HSE06+D3(BJ) gives rhombohedral Mg2SCl2 (R-3m, no. 166) a calculated smallest direct gap of 5.471 eV.
DD-r²SCANH gives Rb2O8IBr (I-4m2) (on the lattice of Cs2O8IBr) a calculated smallest direct gap of 7.426 eV.
Experimentally, MgCu2SiS4 (orthorhombic, Pmn21) has a band gap of 3.2 eV. HSE06 gives MgCu2SiS4 (I-42m) a calculated smallest direct gap of 2.979 eV.
HSE06 predicts that the (11-20) facet of rhombohedral SnGe4S2Te3 (R3m, no. 160) (slab thickness = 4.1 Å) has a calculated smallest direct gap of 1.500 eV.
As measured, BeO (wurtzite, P63mc) has a band gap of 10.6 eV. HSE06 predicts that tetragonal beryllium oxide (BeO) (I4/m, no. 87) has a calculated smallest direct gap of 8.291 eV.
HSE06 gives monoclinic TlHfS2Cl (P21/m, no. 11) (+3% strain applied along the [010] axis) a calculated smallest direct gap of 2.270 eV.
HSE06 gives rhombohedral AlBP2 (R3m, no. 160) (P = 2 GPa) a calculated smallest direct gap of 2.474 eV.
TASK predicts that Sb4Se3 (Pnma) (at 2 GPa) has a calculated smallest direct gap of 1.345 eV.